First-principles data

We ran PET-OMAD-S (machine-learned potential) on Be (beryllium) (No. 194) (at 4.5 GPa) and found that its lowest optical phonon frequency at Γ (imaginary shown as negative) is 478.4 cm-1, its mean linear expansion coefficient α at 300 K is 8.657 ×10⁻⁶ K⁻¹, its linear thermal expansion coefficient perpendicular to the c axis at 300 K is 8.990 ×10⁻⁶ K⁻¹, its linear thermal expansion coefficient parallel to the c axis at 300 K is 7.991 ×10⁻⁶ K⁻¹, its Grüneisen parameter at 300 K is 1.079 and its heat capacity at constant pressure (300 K) is 15.21 J/(mol K). Experimentally, Be (A3, P63/mmc) at ambient pressure has a linear thermal expansion coefficient of 11 10⁻⁶/K (single crystal, along c). Experimentally, Be (P63/mmc) at ambient pressure has a Grüneisen parameter of 1.2 and a heat capacity of 16.98 J/(mol K) (298 K). Experimentally, Be (hcp, P63/mmc) at ambient pressure has a linear thermal expansion coefficient of 11.5 10⁻⁶/K (293 K) and a linear thermal expansion coefficient of 12.3 10⁻⁶/K (in the basal plane, 293 K).
We ran PBEsol on wurtzite aluminum nitride (AlN) and found that its lowest optical phonon frequency at Γ (imaginary shown as negative) is 235.5 cm-1, its mean linear expansion coefficient α at 300 K is 2.964 ×10⁻⁶ K⁻¹, its linear thermal expansion coefficient perpendicular to the c axis at 300 K is 3.173 ×10⁻⁶ K⁻¹, its linear thermal expansion coefficient parallel to the c axis at 300 K is 2.546 ×10⁻⁶ K⁻¹, its Grüneisen parameter at 300 K is 0.740 and its heat capacity at constant pressure (300 K) is 30.60 J/(mol K). Measurements on it find a linear thermal expansion coefficient of 4.2 10⁻⁶/K (293 to 473 K), a linear thermal expansion coefficient of 5.27 10⁻⁶/K (hexagonal, in the basal plane, 293 to 1073 K), a linear thermal expansion coefficient of 4.2 10⁻⁶/K (along c, 293 to 1073 K) and a heat capacity of 30.1 J/(mol K) (wurtzite, 298 K).
We ran a learned potential, harmonic, on a structure that the potential relaxed and DFT didn't on HfH (hafnium monohydride) (No. 129) (element: H) and found that its upper-to-lower edge frequency ratio of the lowest phonon band gap (machine-learning potential, 1 if no gap) is 6, its EZP (ML potential) is 116.6 meV atom⁻¹, its harmonic lattice entropy at 298 K from ML force field phonons is 42.8 J/(mol K), its H-projected average phonon frequency ⟨ω⟩ (ML potential) is 1143 cm-1 and its one-dimensional root-mean-square displacement of hydrogen at 298 K (MLIP) is 0.129 Å.
When SrPt3P (P4mm) is calculated with r2SCAN with the coupling to phonons, the γ (r2SCAN) is 16.76 mJ/(mol K²). As measured, SrPt3P (P4/nmm) has a Sommerfeld coefficient of 12.7 mJ/(mol K²) (polycrystal, specific heat).
We ran a learned potential, quasi-harmonic to first order, at constant pressure, on a structure that the potential relaxed and DFT didn't on ScNbSnB2 (No. 156) and found that its Cp at 300 K (MLIP) is 96.5 J/(mol K).
When CsK3AuSb (No. 63) (element: Cs) is calculated with a learned potential, harmonic, at constant volume, on a structure that the potential relaxed and DFT didn't, the harmonic heat capacity at 298 K by a learned potential is 147.6 J/(mol K).
We ran self-consistent phonons (a learned potential corrected by PBEsol, on DFT's structure as the potential relaxed it when warm) on Ba3O2Te (No. 71) (temperature: 1200) and found that its F_vib(1200 K) from SCPH with a PBEsol-corrected MLIP is -611.3 meV atom⁻¹, its S_vib(1200 K) from SCPH with a PBEsol-corrected MLIP is 443.4 J/(mol K) and its temperature from which it is stable by SCPH as relaxed by a learned potential corrected to PBEsol is 0.0 K.
We ran r2SCAN, quasi-harmonic to first order, at constant pressure, with the electrons' part, if any on Ru4Pt4Sb (No. 65) and found that its r2SCAN isobaric heat capacity at 300 K is 222.3 J/(mol K).
When NaSr3SbO6 (No. 167) (element: Sb) is calculated with a learned potential, harmonic, on a structure that the potential relaxed and DFT didn't, the upper-to-lower edge frequency ratio of the lowest phonon band gap (machine-learning potential, 1 if no gap) is 1.04, the EZP (ML potential) is 56.4 meV atom⁻¹, the harmonic lattice entropy at 298 K from ML force field phonons is 245 J/(mol K), the Sb-projected average phonon frequency ⟨ω⟩ (ML potential) is 250 cm-1 and the one-dimensional root-mean-square displacement of antimony at 298 K (MLIP) is 0.056 Å.
We ran PET-OMAD-S (machine-learned potential) on hcp ruthenium metal (Ru) (No. 194) (at 3 GPa) and found that its lowest optical phonon frequency at Γ (imaginary shown as negative) is 210.0 cm-1, its mean linear expansion coefficient α at 300 K is 5.626 ×10⁻⁶ K⁻¹, its linear thermal expansion coefficient perpendicular to the c axis at 300 K is 3.962 ×10⁻⁶ K⁻¹, its linear thermal expansion coefficient parallel to the c axis at 300 K is 8.954 ×10⁻⁶ K⁻¹, its Grüneisen parameter at 300 K is 1.978 and its heat capacity at constant pressure (300 K) is 23.11 J/(mol K). When Ru (hcp, P63/mmc) at ambient pressure is measured, the linear thermal expansion coefficient is 6.4 10⁻⁶/K, the linear thermal expansion coefficient is 6.7 10⁻⁶/K (in the basal plane, 300 K) and the heat capacity is 24.2 J/(mol K) (293 K). When Ru (hexagonal, P63/mmc) at ambient pressure is measured, the linear thermal expansion coefficient is 8.63 10⁻⁶/K (along c, 298 K).
We ran PBEsol on AlCu (No. 166) and found that its lowest optical phonon frequency at Γ (imaginary shown as negative) is 172.6 cm-1, its mean linear expansion coefficient α at 300 K is 17.04 ×10⁻⁶ K⁻¹, its linear thermal expansion coefficient perpendicular to the c axis at 300 K is 20.86 ×10⁻⁶ K⁻¹, its linear thermal expansion coefficient parallel to the c axis at 300 K is 9.402 ×10⁻⁶ K⁻¹, its Grüneisen parameter at 300 K is 2.104 and its heat capacity at constant pressure (300 K) is 47.72 J/(mol K). Measurements on AlCu (body-centred orthorhombic) find a linear thermal expansion coefficient of 11.9 10⁻⁶/K. Measurements on AlCu (C2/m) find a linear thermal expansion coefficient of 11.9 10⁻⁶/K and a heat capacity of 48.2 J/(mol K) (298 K).
When Rb4LiCl5 (P4/m) (element: Li) is calculated with PBEsol, harmonic, the upper bound over lower bound of the lowest phononic bandgap from DFT-PBEsol (taken as 1 without a gap) is 1.07, the phonon zero-point energy (ZPE) with the PBEsol functional is 20.6 meV atom⁻¹, the harmonic lattice entropy at 298 K from PBEsol phonons is 443 J/(mol K), the vibrational heat capacity at 298 K from PBEsol harmonic phonon calculations is 242 J/(mol K), the average Li vibrational frequency (PBEsol) is 237 cm-1 and the Li RMS thermal displacement per Cartesian direction at 298 K from PBEsol is 0.183 Å.